Computed values

trigonal B2 In1 P2 Sb1 (P3m1, #156)
functional: PET-OMAD-S (machine-learned potential)
bulk modulus B0: 91 GPa

trigonal Ba1 Ge1 O6 Pt1 (P312, #149)
functional: r²SCAN
volume: 15 Å³ per atom

monoclinic Bi2Te3 (bismuth(III) telluride) (C2/m, #12)
functional: r2SCAN+rVV10
bulk modulus B0: 24 GPa
experiment: Bi2Te3 (alpha, rhombohedral tetradymite, R-3m): bulk modulus = 32.5 GPa

monoclinic BaMoO4 (barium molybdate) (P21/m, #11), interstitial H atom
functional: HSE
remark: further charges may be stable
(0/+) thermodynamic transition level above the valence band edge: 4.09 eV
(0/+) thermodynamic transition level below the conduction band edge: 1.51 eV
(-/0) thermodynamic transition level above the valence band edge: 4.20 eV
(-/0) thermodynamic transition level below the conduction band edge: 1.40 eV

Co(0001) [P63/mmc] deposited on Al5C3N(0001) [P63/mmc]
functional: r2SCAN+rVV10
remark: this method failed a lab check: work of separation
work of separation (WoS): 1.75 J m-2

tetragonal Ge4 La2 Pd3 Pt1 (P-4m2, #115)
functional: r²SCAN
DOS(EF): 0.56 per eV per atom

monoclinic ordered Sr3BiSb0.5P0.5 (P21/c, #14)
functional: r2SCAN+rVV10
energy above the hull (EAH): 45 meV atom⁻¹
cohesive energy (E_coh): 3.47 eV/atom
D_calc: 4.62 g/cm3
formation enthalpy with spin-orbit coupling: -1.149 eV/atom

monoclinic O6 Ru1 Te2 (P21/c, #14)
functional: r²SCAN
Ru-projected spin moment magnitude from a calculation with spin-orbit coupling: 1.12 μB